r2SCAN+D4, harmonic gives zirconium tetrachloride (space group Cmmm, orthorhombic) a lowest optical phonon at Γ (negative if imaginary) by r2SCAN of 19 cm⁻¹, a highest phonon at Γ without the LO shift by r2SCAN of 374 cm⁻¹, a lowest phonon among the waves that double the cell (negative if imaginary) by r2SCAN of -24 cm⁻¹, a most imaginary phonon (negative, or 0 if there is none) by r2SCAN of -24 cm⁻¹ and a top of the phonon spectrum by r2SCAN of 432 cm⁻¹.
derived from a calculation of effective masses (r2SCAN on HSE06+D3's structure, without spin-orbit coupling) predicts that BrGaSe (space group P3m1, trigonal) has a mean electron mass within the layers in r2SCAN of 0.16 mₑ.
GGA-PBEsol predicts that barium chloride (space group Fm3̄m, cubic) (in the SrCl₂ lattice) has a shear modulus (Hill average) of 14.37 GPa, a Young's modulus (Hill average) of 40.06 GPa, an elastic constant C11 of 88.35 GPa, an elastic constant C12 of 50.40 GPa and an elastic constant C44 of 11.92 GPa.
r²SCAN gives F₆MgTe (space group R3̄, rhombohedral) a depth of the self-trapped hole's level of 3.49 eV and a hole self-trapping energy of 1.67 eV.
r²SCAN gives spinel CdLu₂S₄ (+1.6% equibiaxial strain in (001)) an energy relative to the unstrained cell of 2.756 meV/atom and a mean in-plane stress, positive in tension of 1.219 GPa.
vdW-DF-C09 gives HfSiC2 (space group P-4m2) (-0.75% biaxial strain in the (001) plane) a volume of 13.1 Å³ per atom.
GGA-PBEsol gives Ag3VSe4 (space group I-43m) a volume of 19.7 Å³ per atom.
PET-OMat-S (machine-learned potential) gives palladium (under uniaxial strain of +1.2% in the [001] direction) a volume of 15.3 Å³ per atom. Measurements on unstrained Pd (Fm-3m) find a volume of 14.71 Å³/atom (diffraction).
the learned potential PET-MAD, at its own relaxed structure and not DFT's gives ScSe₄Zr₂ (space group Cmmm, orthorhombic) a volume in a learned potential, at its own relaxed structure of 22.49 Å³ per atom, a formation energy in a learned potential, at its own relaxed structures of -1.641 eV per atom and an energy above rivals in a learned potential, at its own relaxed structures of 91 meV per atom.
r²SCAN predicts that Hf₂N₈ScTi₅ (space group I4/mmm, tetragonal) has a density of 7.59 g/cm³, an energy above competing phases of 40 meV/atom, a cohesive energy of 6.85 eV/atom and a states at Fermi level of 0.42 per eV per atom.
PBE+D3(BJ) predicts that a 2D form of S₆Sn₂Ti (space group C2/m, monoclinic) (N = 2 layers) has a cleavage energy of 0.37 J/m².
PBEsol with the coupling to phonons predicts that TaRuRh2 (space group P4/mmm) has a Sommerfeld coefficient γ of 12.33 mJ/(mol K²).
r2SCAN+rVV10 predicts that NbO₆ScSn₂ (space group P3̄1c, trigonal) has a magnetic moment of 0.00 μB per atom.
r2SCAN+rVV10 gives In₂Se₂Te (space group I4₁md, tetragonal) a formation energy of -0.58 eV per atom.
HSE predicts that CdF₆Hg₂Sn (space group Pnnm, orthorhombic) has a calculated least direct gap of 3.31 eV.
r²SCAN gives AgK₂S₃Sb (space group P2₁3, cubic) a volume of 28.4 Å³ per atom.
DFT-LDA gives the (112̄0) surface plane of BeMgO₂ (space group P3m1, trigonal) (13.5 Å thin film) a calculated smallest direct gap of 3.495 eV.
HSE gives BiHgOSeF (space group P4/nmm) a calculated least direct gap of 2.28 eV.
r2SCAN+rVV10 gives AuBi₂CuK₄ (space group C2/m, monoclinic) a magnetic moment of 0.00 μB per atom.
derived from r2SCAN and from the RPA on formation and cohesion (on PBE's orbitals) gives NaN2 (space group P4/mmm) a correction by the RPA to the formation energy of 0.15 eV per atom.
r2SCAN+rVV10 predicts that CuMnP (space group F4̄3m, cubic) has a largest atomic moment of 3.65 μB, a magnetisation of 0.00 T and a lead of parallel spins over the best other order of -373 meV per magnetic atom.
r2SCAN+rVV10 gives ordered Na₀.₅Li₀.₅NbO₃ (space group R3, rhombohedral) a formation energy of -2.79 eV per atom.
GGA-PBEsol gives MoWC (space group Pmn21) a volume of 12.2 Å³ per atom.
r²SCAN gives Mg2PtSi (space group P63/mmc) a density of 6.69 g/cm³, a cohesive energy of 4.11 eV/atom and a states at Fermi level of 0.20 per eV per atom.